Computed values

K2NiF4-type Ba2RuO4 (I4/mmm) / DFT-r2SCAN / absorption of a small sphere in water (400 to 700 nm): 7.0 μm²/μm³ / absorption of a small sphere in water (700 to 1350 nm): 12 μm²/μm³
YGa4AlP6 (No. 156) / DFT (LDA) / formation energy: -0.50 eV per atom
SiTe2 (No. 122), at 600 K / r2SCAN+rVV10 / lattice thermal conductivity (a): 1.4 W/(m K) / lattice thermal conductivity (b): 1.4 W/(m K) / lattice thermal conductivity (c): 1.7 W/(m K)
BaLa4Ti4O15 (P3c1) / DFT-HSE06 (remark: without LO-TO splitting) / highest zone-center phonon frequency: 808 cm⁻¹
Rb2CaSnTe4 (No. 121) / DFT-PBEsol / theoretical band gap: 1.11 eV
Sn3Te2S10 (No. 2) / r2SCAN+rVV10 / volume: 24.0 Å³ per atom
DyNiSn4 (No. 65) / DFT-r2SCAN / volume: 23.2 Å³ per atom
ZnCdTe2 (No. 26) / DFT-r2SCAN / lowest optical phonon at the zone centre (negative if imaginary): 31.29 cm⁻¹ / mean lattice thermal conductivity at 300 K: 5.559 W/(m K) / mean lattice thermal conductivity at 300 K with a single isotope of each element: 5.674 W/(m K) [lab value: Cd0.5Zn0.5Te (alloy, F-43m): thermal conductivity = 2.473 W/(m K) (295 K, photopyroelectric diffusivity and effusivity)]
In7P2As5 (No. 160) / DFT-PBEsol / lowest optical phonon at the zone centre (negative if imaginary): 25.12 cm⁻¹ / mean lattice thermal conductivity at 300 K: 20.35 W/(m K) / lattice thermal conductivity across the c axis at 300 K: 21.14 W/(m K) / lattice thermal conductivity along the c axis at 300 K: 18.79 W/(m K) / mean lattice thermal conductivity at 300 K with a single isotope of each element: 20.39 W/(m K)
Nb2SnC MAX phase (No. 194) / optB88-vdW / lattice constant a: 3.282 Å / lattice constant c: 13.792 Å [lab value: a = 3.2, c = 13.8 Å]
HoFe2B2 (No. 139) / DFT-r2SCAN / reflectance (450 nm): 47 % / reflectance (550 nm): 50 % / reflectance (633 nm): 49 % / reflectance (650 nm): 49 %
CrV2S6 (P2/c) / r2SCAN+rVV10 / formation energy: -0.94 eV per atom